DFT results

We ran r²SCAN+U on ferric oxide (Fe<sub>2</sub>O<sub>3</sub>) in P3m1 and found that its saturation magnetic polarisation J<sub>s</sub> is 0.00 T and its energy of the lowest non-ferromagnetic order relative to the ferromagnetic state is -202 meV per magnetic atom. As measured, Fe2O3 (γ, maghemite, spinel, Fd-3m) has a saturation magnetisation of 0.503 T (298 K, approximate, bulk value).

We ran r²SCAN+rVV10 on Ta<sub>2</sub>TeS<sub>4</sub> in P-3m1 and found that its saturation magnetic polarisation J<sub>s</sub> is 0.12 T, its magnitude of the spin polarisation P at the Fermi energy is 51 % and its energy of the lowest non-ferromagnetic order relative to the ferromagnetic state is 6 meV per magnetic atom.

When ScCoSn in Pnma is calculated with r2SCAN, the saturation magnetic polarisation J<sub>s</sub> is 0.00 T, the magnitude of the spin polarisation P at the Fermi energy is 0.0 % and the energy of the lowest non-ferromagnetic order relative to the ferromagnetic state is -64 meV per magnetic atom.

When Sr<sub>2</sub>CoSbO<sub>6</sub> in P2<sub>1</sub>/c is calculated with r2SCAN, the saturation magnetic polarisation J<sub>s</sub> is 0.00 T and the energy of the lowest non-ferromagnetic order relative to the ferromagnetic state is -67 meV per magnetic atom.

We ran r2SCAN on Sr2ScOsO6 in C2/m and found that its saturation magnetic polarisation J<sub>s</sub> is 0.00 T and its energy of the lowest non-ferromagnetic order relative to the ferromagnetic state is -84 meV per magnetic atom.

When NiTcO<sub>3</sub> in R3 is calculated with r²SCAN+U, the saturation magnetic polarisation J<sub>s</sub> is 0.00 T.

When FeWN<sub>2</sub> in P6<sub>3</sub>/mmc is calculated with r2SCAN, the saturation magnetic polarisation J<sub>s</sub> is 0.00 T and the energy of the lowest non-ferromagnetic order relative to the ferromagnetic state is -39 meV per magnetic atom.

When TiFeP in Pnma is calculated with r2SCAN, the saturation magnetic polarisation J<sub>s</sub> is 0.00 T, the magnitude of the spin polarisation P at the Fermi energy is 0.0 % and the energy of the lowest non-ferromagnetic order relative to the ferromagnetic state is -12.2 meV per magnetic atom.

We ran r2SCAN on MnPt<sub>6</sub>Cu in Fm-3m and found that its saturation magnetic polarisation J<sub>s</sub> is 0.00 T and its magnitude of the spin polarisation P at the Fermi energy is 0.0 %.

We ran r²SCAN+U on rhombohedral cuprous ferrite and found that its saturation magnetic polarisation J<sub>s</sub> is 0.00 T and its energy of the lowest non-ferromagnetic order relative to the ferromagnetic state is -10 meV per magnetic atom. When CuFeO2 (R-3m) is measured, the saturation moment per atom is 1.25 μB (delafossite, rhombohedral, powder, in a saturating field, 8 K, pulsed-field magnetization).

When Fe<sub>3</sub>Ir<sub>2</sub> in I4/mmm is calculated with r2SCAN (remark: the magnetic order is undecided), the saturation magnetic polarisation J<sub>s</sub> is 2.00 T, the magnitude of the spin polarisation P at the Fermi energy is 57 % and the energy of the lowest non-ferromagnetic order relative to the ferromagnetic state is 0.1 meV per magnetic atom.